Computed values

Q: What does HSE06 with r2SCAN's spin-orbit shift give for the SnSe/HfNCl vdW heterojunction?
A: The calculated energy gap of HfNCl is 3.37 eV and the calculated energy gap of SnSe is 1.51 eV.

Q: What does LDA (VWN) give for LiScPtSi (No. 216) (remark: doubtful)?
A: The conduction-band effective mass is 0.86 m_e.

Task: estimate the HSE06+D3 result for C28H16N2 (No. 15) (P = 3 GPa).
Answer: unit-cell edge length a 10.29 Å, length of lattice vector b 23.54 Å, c lattice constant 6.787 Å, ρ 1.561 g/cc, average nearest-neighbor distance 1.158 Å and shortest center-to-vertex distance in the C coordination polyhedron 1.076 Å
In the lab, C28H16N2 (C2/c) shows a = 11.053, b = 23.965, c = 7.263 Å (190 K, on the paper's own axes).

Task: estimate the r2SCAN meta-GGA result for AcUN3 (No. 221).
Answer: 5f orbital population per U atom (occupied states) 2.7, occupied U 5f band center relative to the valence band maximum -2.03 eV, 2p orbital population per N atom (occupied states) 3.7 and occupied N 2p band center relative to the valence band maximum -2.52 eV

Task: estimate the r2SCAN+U result for BiMn(BO3)2 (No. 2) (at T = 300 K).
Answer: a-axis κ_ph within one 100 nm crystallite 3.8 W/m-K, lattice thermal conductivity along the b axis within a single 100 nm grain 3.5 W/m-K and κ_L along c in a single 100 nm grain 3.2 W/m-K

Task: estimate the r2SCAN + spin-orbit coupling result for Y3FeIn2Al3 (No. 189).
Answer: Y orbital moment for magnetization along the c axis -0.001 μB and Fe orbital moment for magnetization along the c axis 0.059 μB

Q: What does r2SCAN+rVV10 give for KAcSnBr6 (P42nm)?
A: The formation energy per atom is -1.7 eV per atom.

Task: estimate the r2SCAN+rVV10 result for SrAgScTe2Se (No. 63).
Answer: zz component of the Se electric-field-gradient tensor in its principal axis system -3.04 ×10²¹ V/m² and asymmetry parameter of the electric field gradient at Se 0.39

Task: estimate the HSE06 hybrid DFT result for B on Si's site next to interstitial O in beta-Si3N4 (P63/m) (remark: the host may rearrange around B_Si–O_i(-3); B_Si–O_i can rearrange into a lower defect; the host may rearrange around O_i(-2)).
Answer: binding energy for Fermi energy at the conduction band edge (energy released on pairing) -0.51 eV

Task: estimate the r2SCAN meta-GGA result for BaNiPdAs2 (No. 119).
Answer: unscreened free-electron (Drude) plasma energy 4.35 eV, minimum principal-axis bare plasma energy ħω_p,min 2.49 eV, ħω of the lowest plasmon 12.98 eV, LSPR quality factor −ε′/ε″ (λ = 633 nm) 0.01, solar-weighted absorptance of an optically thick sample 49 % and T_lum (film thickness 10 nm) 53 %

Q: What does r2SCAN meta-GGA give for Y2MnIr3 (No. 194)?
A: The maximum atomic magnetic moment μ_max is 3.48 μB, the saturation magnetization is 0.00 T, the magnitude of the spin polarisation of the Fermi-level density of states is 0.00 % and the energy gain of the FM state over the most stable alternative spin configuration is -85 meV per magnetic atom.

Task: estimate the r2SCAN meta-GGA result for a neutral Al vacancy in TiAuAl (P63/mmc) (Al-rich).
Answer: defect formation enthalpy ΔH_f 2.0 eV

Q: What does r2SCAN meta-GGA give for CaBeZn2O4 (No. 121) (remark: doubtful: it relaxed to a cell whose proportions differ from the given one's by over 8%)?
A: The lowest optical phonon frequency at Γ (imaginary shown as negative) is 148.6 1/cm.

Q: What does r2SCAN meta-GGA give for Co2Rh(103) (No. 139)?
A: The γ_surf is 2.3 J m⁻².

Task: estimate the r2SCAN + spin-orbit coupling result for CrMnRuSb (No. 216).
Answer: spin magnetisation 0.31 T

Task: estimate the r2SCAN + spin-orbit coupling result for electrons in HfGeTe (P4/nmm) (remark: The undoped crystal's own electrons and holes change the coefficient by 10 μV/K or more up to 10²¹ per cm³ at 300 K, up to 10²¹ at 600 K and up to 10²¹ at 900 K, and the second set's often at heavier doping and lower temperature too. Those values, of which some even have their sign reversed, hang on the overlap, and on giving electrons and holes the same relaxation time. r2SCAN can close a real gap. HSE06 gives these bands no gap).
Answer: thermoelectric power at 300 K and a carrier density of 1e+20 cm⁻³ -3 μV K⁻¹ and thermoelectric power at 300 K and a carrier density of 1e+21 cm⁻³ 1 μV K⁻¹